The measured first ionization energy of indium is 5.79 eV. In the gas phase, gallium has a first ionization energy of 6.00 eV as a free atom. In the gas phase, argon has a first ionization energy of 15.76 eV as a free atom. Tables give the first ionization energy of bromine as 11.81 eV.